formula & space group & system & observed & method & remark & result \\
\hline
Ba5Pt2O9 & P321 & interstitial O & - & HSE06 & further charges may be stable & trap level E$_t$ − E$_v$ (0/2−) 1.56 eV; trap depth E$_c$ − E$_t$ (0/2−) 2.12 eV \\
CeCrZrO6 & P42nm & - & - & r2SCAN+U & - & first-neighbor distance r(Cr–O) 1.90 Å; first-neighbor distance r(Zr–O) 2.07 Å; first-neighbor distance r(Ce–O) 2.18 Å \\
Co4B6O13 & I-43m & - & - & r2SCAN+U & - & root-mean-square displacement of Co along one axis at 0 K 0.039 Å; root-mean-square displacement of B along one axis at 0 K 0.048 Å; root-mean-square displacement of O along one axis at 0 K 0.049 Å \\
Co$_5$PtTe$_{12}$ & C2/m, #12 & - & - & r2SCAN+rVV10 & - & E$_f$ -0.20 eV per atom \\
κ-Al$_2$O$_3$ & - & - & - & r2SCAN & - & average net Bader charge per Al atom 2.58 e; average net Bader charge per O atom -1.72 e \\
TaCN3 & P63/m & - & - & r2SCAN+rVV10 & - & magnetic moment 0.00 μ_B/atom \\
chalcopyrite BeGeN$_2$ & - & biaxial ε$_∥$ = +1.6%, (100) plane & unstrained BeGeN2 (Pmc21): band gap = 4.9 eV (powder, diffuse reflectance) & PBEsol & - & calculated E$_g$ 2.84 eV \\
(11$\bar{2}$0) LaPdP surface & P6$_3$/mmc, #194 & slab thickness = 6.3 Å & - & HSE06 & - & calculated lowest direct band-gap energy E$_{dir}$ 0.375 eV \\